Compound & Symmetry & Case & Functional & Energy at which optical absorption first reaches 10 per micrometre [eV] & Reflectance at 589 nm [%] & Refractive index n (λ = 589 nm) & Extinction coefficient at 589 nm & Refractive index n (λ = 193 nm) & Extinction coefficient at 193 nm & experiment \\
\hline
SO2 & Aea2 & +1.6% uniaxial strain along [100] & rev-vdW-DF2 & 3.402 & 9.273 & 1.876 & 0.000 & 1.646 & 0.017 & SO2 (Aea2): refractive index = 1.48 (film, at 670 nm, 85 K, two-angle laser interferometry) \\
As3 F3 In2 Sc2 & C2 & constrained to the Sc$_{2}$In$_{2}$P$_{3}$F$_{3}$ lattice & evGW0@r²SCAN & 1.837 & 34.70 & 3.720 & 0.713 & 1.418 & 1.595 & - \\
Al2 La1 O6 Sc1 & P$\bar{3}$m1 & - & PBE0 & 6.283 & 9.197 & 1.871 & 0.000 & 2.298 & 0.207 & - \\
Ge5 Mg2 O8 Zn1 & P4mm & at a pressure of 1 GPa & B3LYP & 4.218 & 15.32 & 2.287 & 0.000 & 2.524 & 1.350 & - \\
NiAs-type barium oxide & P6$_{3}$/mmc & -1.6% (11$\bar{2}$0) biaxial strain & DFT (LDA) & 3.610 & 16.27 & 2.352 & 0.000 & 2.285 & 1.359 & unstrained BaO (Fm-3m): refractive index = 1.98 (at 589.3 nm, 293 K) \\
Al1 B2 Lu1 O6 & R$\bar{3}$ & - & DFT-HSE06 & 8.188 & 6.998 & 1.719 & 0.000 & 1.893 & 0.000 & - \\
SiCl$_{4}$ (silicon tetrachloride) & I$\bar{4}$3m & constrained to the SiBr$_{4}$ lattice & r²SCAN+D3(BJ) & 7.473 & 4.411 & 1.532 & 0.000 & 1.796 & 0.000 & - \\